Computed values

| crystal | symmetry | theory | result | expt. |
|---|---|---|---|---|
| TiCoIrGe | I-4m2, tetragonal | r2SCAN | hull distance 89 meV atom⁻¹; crystal binding energy relative to isolated atoms 5.63 eV/atom; electronic DOS g(EF) 0.15 per eV per atom; bare Sommerfeld coefficient 1.40 mJ/(mol K²); density ρ 11.61 g/cc; E_form (SOC) -0.524 eV/atom | - |
| La6ZnGa | I4/mmm | r2SCAN | hull distance 11 meV atom⁻¹; crystal binding energy relative to isolated atoms 3.76 eV/atom; electronic DOS g(EF) 0.72 per eV per atom; bare Sommerfeld coefficient 13.52 mJ/(mol K²); density ρ 6.17 g/cc | - |
| EuC2 | I4/mmm, tetragonal | r2SCAN | hull distance 37 meV atom⁻¹; crystal binding energy relative to isolated atoms 5.99 eV/atom; electronic DOS g(EF) 0.82 per eV per atom; bare Sommerfeld coefficient 5.79 mJ/(mol K²); density ρ 5.82 g/cc | - |
| Ti2GeC MAX phase | P63/mmc | PBEsol with the coupling to phonons | Sommerfeld coefficient 5.69 mJ/(mol K²) | Sommerfeld coefficient 4.8 mJ/(mol K²) (at low temperatures, from the heat capacity) |
| Ca3NiP4 | Immm | r2SCAN | hull distance 79 meV atom⁻¹; crystal binding energy relative to isolated atoms 4.09 eV/atom; electronic DOS g(EF) 0.23 per eV per atom; bare Sommerfeld coefficient 4.40 mJ/(mol K²); density ρ 3.02 g/cc | - |
| rock-salt CsF | - | r2SCAN | orientation-averaged linear thermal expansion coefficient αL(300 K) 31.80 ppm/°C; overall Grueneisen parameter (T = 300 K) 1.690; heat capacity Cp at 300 K 50.88 J/(mol K); entropy at 298.15 K 91.20 J/(mol K) | linear thermal expansion coefficient 33.6 10⁻⁶/K (NaCl structure, 250 K), Grüneisen parameter 1.49 (298.15 K, thermodynamic), heat capacity 51.1 J/(mol K) (298 K), standard entropy 88.3 J/(mol K) (B1, 298.15 K) |
| NiRh4Ir5 | P4/mmm | r2SCAN | hull distance 26 meV atom⁻¹; crystal binding energy relative to isolated atoms 6.20 eV/atom; electronic DOS g(EF) 1.06 per eV per atom; bare Sommerfeld coefficient 25.1 mJ/(mol K²); density ρ 17.43 g/cc; E_form (SOC) -0.014 eV/atom | - |
| K2Pb2Ge2O7 | P-3 | r2SCAN | lattice vibrational entropy at 50 K 60 J/(mol K); lattice vibrational entropy at 100 K 143 J/(mol K); lattice vibrational entropy at 200 K 274 J/(mol K); lattice vibrational entropy at 298 K 372 J/(mol K); lattice vibrational entropy at 600 K 571 J/(mol K); lattice vibrational entropy at 1000 K 729 J/(mol K) | - |
| GdCoPbSi2 | Aem2 | PBEsol+DMFT | Sommerfeld constant 4.295 mJ/(mol K²) | - |
| BaCaNi4Si2 | P-6m2, hexagonal | r2SCAN | hull distance 19 meV atom⁻¹; crystal binding energy relative to isolated atoms 4.50 eV/atom; electronic DOS g(EF) 0.65 per eV per atom; bare Sommerfeld coefficient 12.16 mJ/(mol K²); density ρ 5.34 g/cc | - |
| ScWCo | Imma | PBEsol+DMFT | Sommerfeld constant 5.133 mJ/(mol K²) | - |
| PdAuF6 | P-1, triclinic | r²SCAN+rVV10 | Cv(50 K) 41.6 J/(mol K); Cv(100 K) 87.2 J/(mol K); Cv(200 K) 141.6 J/(mol K); Cv(298 K) 167.2 J/(mol K); Cv(600 K) 189.6 J/(mol K); Cv(1000 K) 196.0 J/(mol K) | - |